At the LDA level, NaNGeO in R3m shows a formation energy per atom of -0.45 eV atom⁻¹. According to PET-OMat-S (machine-learned potential), AlBP₂ in R3m (ε_[112̄0] = -2%, uniaxial) has a strain energy of 3.422 meV atom⁻¹ and a stress along the uniaxial loading direction (positive for tension) of -3.365 GPa. At the r2SCAN level, RbYCdSe₃ in Cmcm shows a net magnetic moment μ of 0.00 μB/atom. At the a calculation of effective masses (r2SCAN on HSE06's structure, without spin-orbit coupling) level, MgZnO2 in P-6m2 shows a r²SCAN mean hole effective mass mh* of 1.07 mₑ, an electron effective mass for density of states calculations of 0.28 mₑ, a minimum directional electron effective mass of 0.28 mₑ, an electron effective mass in the heaviest direction of 0.29 mₑ, an energy separation to the next conduction band at the CBM of 5.00 eV and a hole DOS mass of 2.46 mₑ. According to r2SCAN, Re3Ga in Pm-3n has a formation energy per atom of 0.23 eV atom⁻¹. In experiments on ZnTe (F-43m), the cohesive energy is 2.28 eV per atom. In experiments on ZnTe (sphalerite, F-43m), the density is 5645 kg/m³, or 5.645 g/cm³. According to PBE, ZnTe in P1̄ has a crystallographic density Dx of 5.45 g/cm3, a formation energy ΔEcp relative to the most competing phases of 257 meV atom⁻¹ and a cohesive energy (E_coh) of 1.97 eV atom⁻¹. According to r2SCAN, Ba₂CeO₄ in Cmce has a volume per atom of 19.0 A^3/atom. According to PET-OMat-S+D3(BJ) (machine-learned potential), an ultrathin sheet of Bi₂Te₂S in R3̄m (layer count 3) has a cleaving energy of 0.37 J m⁻². At the r2SCAN level, RbLi₅As₂ in R3̄m shows a crystallographic density Dx of 2.89 g/cm3, a formation energy ΔEcp relative to the most competing phases of 61 meV atom⁻¹ and a cohesive energy (E_coh) of 2.50 eV atom⁻¹. At the PBE level, Ir₂RhSi in I4/mcm shows a crystallographic density Dx of 15.41 g/cm3, a formation energy ΔEcp relative to the most competing phases of 16 meV atom⁻¹, a cohesive energy (E_coh) of 6.69 eV atom⁻¹ and a Fermi-level density of states of 0.61 per eV per atom. Measurements on InTe (I4/mcm) find a band gap of 0.22 eV (polycrystal, optical absorption). At the HSE06 level, InTe in C2/m shows a calculated direct band gap of 1.37 eV. At the PBE level, LiAg₂Sb in Fm3̄m shows a volume per atom of 19.4 A^3/atom. At the r2SCAN+rVV10 level, KTaS3 in Cmcm shows a net magnetic moment μ of 0.00 μB/atom. According to phonons alone in r2SCAN, at 300 K, NaZn₄Al in P6̄m2 has a mean free path of conduction electrons at 300 K with the r2SCAN meta-GGA of 7.6 nm. At the r2SCAN level, NaHgZn₄ in P6̄m2 shows an RMS Fermi velocity vF,rms of 10.21 10⁵ m/s. At the r2SCAN level, Li3Ni2CuSi2 in P-4m2 shows a formation energy per atom of -0.33 eV atom⁻¹. At the r2SCAN+rVV10 level, Li₂Pb₂Te₃ in R3̄m shows a net magnetic moment μ of 0.00 μB/atom. According to MS2, full-Heusler HfNi₂Sn in Fm3̄m has a DOS near EF (about ±0.2 eV) of 0.505 states/eV per atom and a mean Fermi speed of 4.266 10⁵ m/s. According to r2SCAN, SrNbO₃ in Im3̄ has a crystallographic density Dx of 5.79 g/cm3, a formation energy ΔEcp relative to the most competing phases of 2 meV atom⁻¹, a cohesive energy (E_coh) of 6.44 eV atom⁻¹ and a Fermi-level density of states of 0.27 per eV per atom. According to r2SCAN, Pt₂Ga₃ in P3̄m1 has a ρλ along the c-axis of 26.01 10⁻¹⁶ Ω m². At the r2SCAN, with polar phonons by Feynman's polaron level, BiGeAsO6 in P312 shows an electron large-polaron effective mass of 0.606 mₑ and a hole large-polaron effective mass of 0.904 mₑ. At the PBEsol level, TiAgIn₂ in P3m1 shows an in-plane ρλ product of 16.13 10⁻¹⁶ Ω m² and a ρλ along the c-axis of 50.81 10⁻¹⁶ Ω m². According to PBEsol+DMFT at 600 K with a fixed double counting, VMnP in P-62m (double counting: fixed, kelvin: 600) has a magnetic-ion character at the poorer band edge in DMFT, set to 0 if gapless or if a wide band determines the gap of 0.0 % and a DMFT average long-lived local moment per Mn atom of 1.1 μ_B. At the PBE level, AuTeI in P21/c shows a formation energy per atom of -0.14 eV atom⁻¹.